{"compound": "RuAl7", "space_group": "P2/m", "method": "PBEsol+DMFT", "Sommerfeld constant [mJ/(mol K²)]": 8.160}
{"compound": "Mn3B4", "space_group": "#71", "method": "PBEsol+DMFT", "Sommerfeld constant [mJ/(mol K²)]": 104.93}
{"compound": "MoRu5", "space_group": "#189", "method": "PBEsol+DMFT", "Sommerfeld constant [mJ/(mol K²)]": 13.044}
{"compound": "Co2PtNi3Al6", "space_group": "#10", "method": "PBEsol+DMFT", "Sommerfeld constant [mJ/(mol K²)]": 28.09}
{"compound": "W2VSe4Te2", "space_group": "#156", "system": "-3% biaxial strain in the (0001) plane", "method": "PBEsol+DMFT", "Sommerfeld constant [mJ/(mol K²)]": 40.824}
{"compound": "NbCrN", "space_group": "#129", "system": "+0.8% biaxial strain in the (100) plane", "method": "PBEsol+DMFT", "Sommerfeld constant [mJ/(mol K²)]": 3.063}
{"compound": "Y2CoNi4Si3", "space_group": "#115", "method": "PBEsol+DMFT", "Sommerfeld constant [mJ/(mol K²)]": 50.00}
{"compound": "Ti2WCu4Al", "space_group": "#11", "method": "PBEsol+DMFT", "Sommerfeld constant [mJ/(mol K²)]": 13.440}
{"compound": "C10H8Br2F2Sb2Ni", "space_group": "P-1", "method": "PBEsol+DMFT", "Sommerfeld constant [mJ/(mol K²)]": 36.38}
{"compound": "CaNiSiGe2", "space_group": "#107", "method": "PBEsol+DMFT", "Sommerfeld constant [mJ/(mol K²)]": 4.110}
{"compound": "V3CP", "space_group": "#63", "system": "-0.5% biaxial strain in the (001) plane", "method": "PBEsol+DMFT", "Sommerfeld constant [mJ/(mol K²)]": 11.140}
{"compound": "La3Fe6Si2Ge", "space_group": "C2/m", "method": "PBEsol+DMFT", "Sommerfeld constant [mJ/(mol K²)]": 240.7}
{"compound": "TiIrGa5", "space_group": "#123", "method": "PBEsol+DMFT", "Sommerfeld constant [mJ/(mol K²)]": 8.694}
{"compound": "LaFe2Ge2", "space_group": "#139", "system": "-0.8% uniaxial strain along [100]", "method": "PBEsol+DMFT", "Sommerfeld constant [mJ/(mol K²)]": 11.750, "lab value": "unstrained LaFe2Ge2 (I4/mmm): Sommerfeld coefficient 36 mJ/(mol K²) (from the heat capacity)"}
{"compound": "Pd3NaAg2O6", "space_group": "#10", "method": "PBEsol+DMFT", "Sommerfeld constant [mJ/(mol K²)]": 9.17}
{"compound": "YMn2B2", "space_group": "I4/mmm", "method": "PBEsol+DMFT", "Sommerfeld constant [mJ/(mol K²)]": 32.340}
{"compound": "Nb3Sb", "space_group": "Pm-3n", "system": "at 8 GPa", "method": "PBEsol+DMFT", "Sommerfeld constant [mJ/(mol K²)]": 3.924, "lab value": "Nb3Sb (A15, Pm-3n) at ambient pressure: Sommerfeld coefficient 4.4 mJ/(mol K²) (heat capacity)"}
{"compound": "CuPd4In", "space_group": "#65", "method": "PBEsol+DMFT", "Sommerfeld constant [mJ/(mol K²)]": 4.122}
{"compound": "YFe2", "space_group": "#227", "method": "PBEsol+DMFT", "Sommerfeld constant [mJ/(mol K²)]": 42.69}
{"compound": "NbVAu8", "space_group": "Cmmm", "method": "PBEsol+DMFT", "Sommerfeld constant [mJ/(mol K²)]": 22.93}
{"compound": "SrCaRh4Sn4", "space_group": "#65", "method": "PBEsol+DMFT", "Sommerfeld constant [mJ/(mol K²)]": 9.41}
{"compound": "D019 Fe3Ga", "system": "-1% uniaxial strain along [0001]", "method": "PBEsol+DMFT", "Sommerfeld constant [mJ/(mol K²)]": 82.20}
{"compound": "Ir2Co4AlGa5", "space_group": "I4/mmm", "method": "PBEsol+DMFT", "Sommerfeld constant [mJ/(mol K²)]": 24.12}
{"compound": "MoCoNi2", "space_group": "#63", "system": "(001) face, 4.1 Å film", "method": "PBEsol+DMFT", "Sommerfeld constant [mJ/(mol K²)]": 5.072}